First-principles data

Calculations on GaNi5S (P4/mmm, No. 123) with r2SCAN yield a G of 73.9 GPa, a modulus of elasticity in tension of 197 GPa, a Poisson's ratio (μ) of 0.33, a ρ of 8.29 g/cc, a bulk modulus B of 194 GPa and a universal anisotropy index A^U of 0.20.
With revPBE, we obtain for cerium tritelluride (Cmcm, No. 63) (remark: it relaxed far from the starting structure) an E_form of -1.00 eV atom⁻¹.
With HSE06, we obtain for wurtzite-kesterite ZnAg2SiS4 a calculated E_g (direct) of 3.10 eV. In the lab, it shows an optical gap of 3.28 eV (at an unstated temperature, by diffuse reflectance spectroscopy).
With r2SCAN+U+rVV10, we obtain for MnCa2TlCl8 (P2/m, No. 10) an electron effective mass m* of 2.80 m₀.
Calculations on vacancy-ordered double perovskite cesium tin(IV) chloride (Fm-3m, No. 225) with HSE06 yield a calculated E_g (direct) of 3.94 eV, a calculated E_g (with SOC) of 3.92 eV and a calculated minimum direct band gap with spin-orbit coupling of 3.92 eV. As measured, it has a band gap of 3.9 eV (vacancy-ordered double perovskite) and an optical gap of 4.89 eV (powder, diffuse reflectance).
Calculations on Pt5Mo3 (Pmm2, No. 25) (uniaxially strained by +3.6% along [100], zero transverse strain) with HSE06 yield a calculated band-gap energy of 0.00 eV.
With r2SCAN, we obtain for Pt3Rh3Ti2 (Pmmm, No. 47) a reflectance (λ = 450 nm) of 71 %, a reflectance (λ = 550 nm) of 63 %, a reflectance (λ = 633 nm) of 65 % and a reflectance (λ = 650 nm) of 65 %.
With HSE06, we obtain for Cd2LiRb3H8 (P-3m1, No. 164) a calculated band-gap energy of 4.70 eV.